crystal & symmetry & experimental value & theory & result \\
\hline
AgCuAl$_2$ & P2/m, no. 10 & - & PET-OMAD-S (machine-learned potential) & minimum optical phonon frequency ω$_{min}$ at the Γ point (imaginary modes negative) 71.31 1/cm; average linear thermal expansion coefficient at 300 K 21.50 ×10⁻⁶ K⁻¹; Grüneisen parameter at 300 K 2.766; constant-pressure heat capacity at 300 K 97.56 J/(mol K); entropy at 298.15 K 127.56 J/(mol K) \\
marcasite iron(II) disulfide (FeS2) & Pnnm, no. 58 & heat capacity = 62 J/(mol K) (marcasite), standard entropy = 53.9 J/(mol K) (marcasite, 298 K); FeS2 (Pa-3): Grüneisen parameter = 1.47 (298 K, from measured expansion, compressibility, heat capacity); FeS2 (cubic, Pa-3): linear thermal expansion coefficient = 8.78 10⁻⁶/K (298 K, X-ray camera) & DFT (PBEsol) & minimum optical phonon frequency ω$_{min}$ at the Γ point (imaginary modes negative) 209.0 1/cm; average linear thermal expansion coefficient at 300 K 7.185 ×10⁻⁶ K⁻¹; Grüneisen parameter at 300 K 1.457; constant-pressure heat capacity at 300 K 60.90 J/(mol K); entropy at 298.15 K 50.61 J/(mol K) \\
NbIr3 & Pm-3m & - & DFT (PBEsol) & minimum optical phonon frequency ω$_{min}$ at the Γ point (imaginary modes negative) 140.0 1/cm; average linear thermal expansion coefficient at 300 K 5.949 ×10⁻⁶ K⁻¹; Grüneisen parameter at 300 K 2.289; constant-pressure heat capacity at 300 K 97.08 J/(mol K); entropy at 298.15 K 131.84 J/(mol K) \\
tungsten diarsenide (WAs2) & C2/m, no. 12 & - & DFT (PBEsol) & minimum optical phonon frequency ω$_{min}$ at the Γ point (imaginary modes negative) 117.6 1/cm; average linear thermal expansion coefficient at 300 K 7.644 ×10⁻⁶ K⁻¹; Grüneisen parameter at 300 K 1.597; constant-pressure heat capacity at 300 K 71.64 J/(mol K); entropy at 298.15 K 94.53 J/(mol K) \\
niobium phosphide (NbP) & I4$_1$md, no. 109 & - & PET-OMAD-S (machine-learned potential) & minimum optical phonon frequency ω$_{min}$ at the Γ point (imaginary modes negative) 170.0 1/cm; average linear thermal expansion coefficient at 300 K 6.833 ×10⁻⁶ K⁻¹; Grüneisen parameter at 300 K 1.555; constant-pressure heat capacity at 300 K 43.70 J/(mol K); entropy at 298.15 K 45.30 J/(mol K) \\
Heusler YAu$_2$In & - & - & DFT (PBEsol) & minimum optical phonon frequency ω$_{min}$ at the Γ point (imaginary modes negative) 69.39 1/cm; average linear thermal expansion coefficient at 300 K 15.29 ×10⁻⁶ K⁻¹; Grüneisen parameter at 300 K 2.426; constant-pressure heat capacity at 300 K 102.16 J/(mol K); entropy at 298.15 K 196.92 J/(mol K) \\
CdZnS2 & P-4m2 & - & DFT (PBEsol) & minimum optical phonon frequency ω$_{min}$ at the Γ point (imaginary modes negative) 61.83 1/cm; average linear thermal expansion coefficient at 300 K 5.381 ×10⁻⁶ K⁻¹; Grüneisen parameter at 300 K 0.647; constant-pressure heat capacity at 300 K 91.68 J/(mol K); entropy at 298.15 K 131.84 J/(mol K) \\
LaAuSb$_2$ & P4/nmm, no. 129 & - & DFT (PBEsol) & minimum optical phonon frequency ω$_{min}$ at the Γ point (imaginary modes negative) 38.73 1/cm; average linear thermal expansion coefficient at 300 K 14.86 ×10⁻⁶ K⁻¹; Grüneisen parameter at 300 K 2.041; constant-pressure heat capacity at 300 K 101.28 J/(mol K); entropy at 298.15 K 187.92 J/(mol K) \\
WAs & I4$_1$md, no. 109 & - & DFT (PBEsol) & minimum optical phonon frequency ω$_{min}$ at the Γ point (imaginary modes negative) 100.7 1/cm; average linear thermal expansion coefficient at 300 K 6.160 ×10⁻⁶ K⁻¹; Grüneisen parameter at 300 K 1.657; constant-pressure heat capacity at 300 K 47.76 J/(mol K); entropy at 298.15 K 65.02 J/(mol K) \\
B$_3$N$_2$As & I$\bar{4}$m2, no. 119 & - & DFT (PBEsol) & minimum optical phonon frequency ω$_{min}$ at the Γ point (imaginary modes negative) 256.7 1/cm; average linear thermal expansion coefficient at 300 K 3.360 ×10⁻⁶ K⁻¹; α$_{⊥c}$(300 K) 3.363 ×10⁻⁶ K⁻¹; linear thermal expansion coefficient parallel to the c axis at 300 K 3.352 ×10⁻⁶ K⁻¹; Grüneisen parameter at 300 K 0.982; constant-pressure heat capacity at 300 K 77.22 J/(mol K) \\
chalcopyrite AgGaS2 & I-42d & linear thermal expansion coefficient = 3.33 10⁻⁶/K (chalcopyrite, 301 K, average over axes, X-ray powder diffraction), heat capacity = 97.6 J/(mol K) (292 K), standard entropy = 145.1 J/(mol K) (298 K, EMF) & PET-OMAD-S (machine-learned potential) & minimum optical phonon frequency ω$_{min}$ at the Γ point (imaginary modes negative) 35.63 1/cm; average linear thermal expansion coefficient at 300 K 6.226 ×10⁻⁶ K⁻¹; Grüneisen parameter at 300 K 0.707; constant-pressure heat capacity at 300 K 91.40 J/(mol K); entropy at 298.15 K 137.16 J/(mol K) \\
lanthanum scandate (LaScO3) & P$\bar{6}$m2, no. 187 & - & DFT (PBEsol) & minimum optical phonon frequency ω$_{min}$ at the Γ point (imaginary modes negative) 109.1 1/cm; average linear thermal expansion coefficient at 300 K 8.122 ×10⁻⁶ K⁻¹; α$_{⊥c}$(300 K) 8.042 ×10⁻⁶ K⁻¹; linear thermal expansion coefficient parallel to the c axis at 300 K 8.282 ×10⁻⁶ K⁻¹; Grüneisen parameter at 300 K 1.476; constant-pressure heat capacity at 300 K 104.60 J/(mol K) \\
pyrite-type ruthenium ditelluride (RuTe2) & - & heat capacity = 72.42 J/(mol K) (powder, 298.15 K, adiabatic calorimetry), standard entropy = 94.95 J/(mol K) (powder, 298.15 K, adiabatic calorimetry) & DFT (PBEsol) & minimum optical phonon frequency ω$_{min}$ at the Γ point (imaginary modes negative) 100.9 1/cm; average linear thermal expansion coefficient at 300 K 6.989 ×10⁻⁶ K⁻¹; Grüneisen parameter at 300 K 1.521; constant-pressure heat capacity at 300 K 71.25 J/(mol K); entropy at 298.15 K 96.48 J/(mol K) \\
ordered Cd$_{0.5}$Hg$_{0.5}$Se & P$\bar{4}$m2, no. 115 & - & DFT (PBEsol) & minimum optical phonon frequency ω$_{min}$ at the Γ point (imaginary modes negative) 25.73 1/cm; average linear thermal expansion coefficient at 300 K 2.859 ×10⁻⁶ K⁻¹; Grüneisen parameter at 300 K 0.317; constant-pressure heat capacity at 300 K 48.38 J/(mol K); entropy at 298.15 K 93.22 J/(mol K) \\
delafossite YCuO$_2$ & R$\bar{3}$m, no. 166 & - & DFT (PBEsol) & minimum optical phonon frequency ω$_{min}$ at the Γ point (imaginary modes negative) 123.6 1/cm; Grüneisen parameter at 300 K 0.214; constant-pressure heat capacity at 300 K 81.20 J/(mol K); entropy at 298.15 K 98.72 J/(mol K) \\
VCoSi & F$\bar{4}$3m, no. 216 & - & DFT (PBEsol) & minimum optical phonon frequency ω$_{min}$ at the Γ point (imaginary modes negative) 308.7 1/cm; average linear thermal expansion coefficient at 300 K 6.172 ×10⁻⁶ K⁻¹; Grüneisen parameter at 300 K 1.427; constant-pressure heat capacity at 300 K 63.66 J/(mol K); entropy at 298.15 K 59.46 J/(mol K) \\